Laboratory data

| composition | cell volume V [Å³], lab-measured |
|---|---|
| Nb5Si3 (I4/mcm, 32 atoms per cell, diffraction) | 509 |